According to PBEsol+DMFT, an orthorhombic NbTi5Zn6(001) slab in Immm, No. 71 (11.9 Å thick layer) has an electronic specific heat coefficient C_el/T of 39.42 mJ/(mol K²). According to DFT-r2SCAN, cubic Ba2LaO6Rh in Fm-3m, No. 225 has a ΔE_hull of 0.0 meV/atom, a cohesive energy (E_coh) of 5.52 eV per atom, a Fermi-level density of states of 0.38 per eV per atom, a γ_band of 8.9 mJ/(mol K²) and a density ρ of 6.50 g/cm^3. According to DFT-r2SCAN, SrIn2Sn in P21/m has a ΔE_hull of 71 meV/atom, a cohesive energy (E_coh) of 2.88 eV per atom, a Fermi-level density of states of 0.29 per eV per atom, a γ_band of 2.72 mJ/(mol K²), a density ρ of 5.80 g/cm^3 and a ΔH_f (incl. SOC) of -0.419 eV per atom. According to DFT-r2SCAN, monoclinic Ag2Cu2Pd3 in C2/m, No. 12 has a ΔE_hull of 43 meV/atom, a cohesive energy (E_coh) of 3.75 eV per atom, a Fermi-level density of states of 0.25 per eV per atom, a γ_band of 4.13 mJ/(mol K²) and a density ρ of 10.74 g/cm^3. According to DFT-r2SCAN, trigonal In2N2Ti3V in P3m1, No. 156 has a ΔE_hull of 38 meV/atom, a cohesive energy (E_coh) of 5.22 eV per atom, a Fermi-level density of states of 0.46 per eV per atom, a γ_band of 8.64 mJ/(mol K²) and a density ρ of 6.69 g/cm^3. According to DFT-r2SCAN, tetragonal BCo2RuZr in P4/mmm, No. 123 has a ΔE_hull of 116 meV/atom, a cohesive energy (E_coh) of 5.90 eV per atom, a Fermi-level density of states of 0.38 per eV per atom, a γ_band of 4.50 mJ/(mol K²) and a density ρ of 8.62 g/cm^3. At the DFT-r2SCAN level, orthorhombic PScTa in Pnma, No. 62 shows an isochoric molar heat capacity at 50 K of 10.8 J/(mol K), an isochoric molar heat capacity at 100 K of 34.8 J/(mol K), an isochoric molar heat capacity at 200 K of 59.1 J/(mol K), an isochoric molar heat capacity at 298 K of 66.9 J/(mol K), an isochoric molar heat capacity at 600 K of 72.6 J/(mol K) and an isochoric molar heat capacity at 1000 K of 74.1 J/(mol K). At the DFT-r2SCAN level, cubic F3NSr3 in Pm-3m, No. 221 shows a lowest q = 0 optical phonon frequency ν_opt (minus sign if imaginary) of 90.12 cm^-1, a linear CTE α_avg (300 K) of 13.61 ppm/K, an average Grüneisen parameter at 300 K of 1.369, an isobaric heat capacity at 300 K of 162.75 J/(mol K) and a S(298.15 K) of 215.53 J/(mol K). At the r2SCAN+U level, trigonal CuMn2O6 in P-31m, No. 162 shows a ΔE_hull of 151 meV/atom, a Fermi-level density of states of 0.41 per eV per atom, a γ_band of 8.64 mJ/(mol K²) and a density ρ of 5.26 g/cm^3. At the PBEsol+DMFT level, tetragonal B2Mn2Zr in I4/mmm, No. 139 shows an electronic specific heat coefficient C_el/T of 36.725 mJ/(mol K²). At the PBEsol+DMFT level, VH in Cccm shows an electronic specific heat coefficient C_el/T of 1.892 mJ/(mol K²). At the DFT-r2SCAN level, rhombohedral AlF6Rh in R-3, No. 148 shows a lattice vibrational entropy at 50 K of 6.4 J/(mol K), a lattice vibrational entropy at 100 K of 29.6 J/(mol K), a lattice vibrational entropy at 200 K of 89.6 J/(mol K), a lattice vibrational entropy at 298 K of 144.8 J/(mol K), a lattice vibrational entropy at 600 K of 264.8 J/(mol K) and a lattice vibrational entropy at 1000 K of 361.6 J/(mol K). According to PBEsol+DMFT, tetragonal AuV in P4/mmm, No. 123 (remark: not the ground state) has an electronic specific heat coefficient C_el/T of 11.826 mJ/(mol K²). At the DFT-r2SCAN level, tetragonal Ga2LaPdPt in P4/nmm, No. 129 shows a ΔE_hull of 0.0 meV/atom, a cohesive energy (E_coh) of 4.88 eV per atom, a Fermi-level density of states of 0.60 per eV per atom, a γ_band of 7.10 mJ/(mol K²), a density ρ of 9.84 g/cm^3 and a ΔH_f (incl. SOC) of -0.998 eV per atom. At the PBEsol+DMFT level, CaNiN in P4/mmm (-1.6% uniaxial strain along [001]) shows an electronic specific heat coefficient C_el/T of 4.458 mJ/(mol K²). According to DFT-r2SCAN, tetragonal Al3CuNd in I4mm, No. 107 has a ΔE_hull of 0.0 meV/atom, a Fermi-level density of states of 0.25 per eV per atom, a γ_band of 2.90 mJ/(mol K²) and a density ρ of 5.08 g/cm^3. According to DFT-r2SCAN, orthorhombic H8Sr2Th in Immm, No. 71 has a lattice vibrational entropy at 50 K of 16 J/(mol K), a lattice vibrational entropy at 100 K of 51 J/(mol K), a lattice vibrational entropy at 200 K of 102 J/(mol K), a lattice vibrational entropy at 298 K of 146 J/(mol K), a lattice vibrational entropy at 600 K of 267 J/(mol K) and a lattice vibrational entropy at 1000 K of 386 J/(mol K). At the PBEsol+DMFT level, tetragonal CaP2RhTi in I-4m2, No. 119 (lattice fixed to that of CaMnRhP2) shows an electronic specific heat coefficient C_el/T of 16.785 mJ/(mol K²). At the PBEsol+DMFT at 600 K with a fixed double counting level, orthorhombic CCrMg in Pbcm, No. 57 (double counting: fixed, bands: pbesol, kelvin: 600) shows a share of the density of states projected onto magnetic ions at the poorer gap edge in dynamical mean-field theory (0 if there is no gap or a wide band sets it) of 0.00 % and an electronic heat capacity coefficient by DMFT of 7.2 mJ/(mol K²). According to DFT-r2SCAN, orthorhombic Co2VZr2 in Immm, No. 71 has a ΔE_hull of 68 meV/atom, a cohesive energy (E_coh) of 5.29 eV per atom, a Fermi-level density of states of 0.90 per eV per atom, a γ_band of 10.60 mJ/(mol K²) and a density ρ of 7.40 g/cm^3. According to DFT-r2SCAN, trigonal Nb4O15Sr5 in P-3c1, No. 165 has an isochoric molar heat capacity at 50 K of 91 J/(mol K), an isochoric molar heat capacity at 100 K of 228 J/(mol K), an isochoric molar heat capacity at 200 K of 396 J/(mol K), an isochoric molar heat capacity at 298 K of 478 J/(mol K), an isochoric molar heat capacity at 600 K of 559 J/(mol K) and an isochoric molar heat capacity at 1000 K of 583 J/(mol K). Experiment gives it a heat capacity of 477.8 J/(mol K) (powder, 298 K, DSC). At the DFT-r2SCAN level, Ca2YMg2 in Cmmm shows a ΔE_hull of 66 meV/atom, a cohesive energy (E_coh) of 2.36 eV per atom, a Fermi-level density of states of 0.83 per eV per atom, a γ_band of 9.75 mJ/(mol K²) and a density ρ of 2.20 g/cm^3. At the PBEsol+DMFT level, the (001) surface of Nb2O2F3 in C2/c (8.1 Å film) shows an electronic specific heat coefficient C_el/T of 22.435 mJ/(mol K²). According to PBEsol+DMFT at 600 K with a fixed double counting, V3Ni2N in P4132 (double counting: fixed, bands: pbesol, kelvin: 600) has a share of the density of states projected onto magnetic ions at the poorer gap edge in dynamical mean-field theory (0 if there is no gap or a wide band sets it) of 0.00 % and an electronic heat capacity coefficient by DMFT of 20.4 mJ/(mol K²).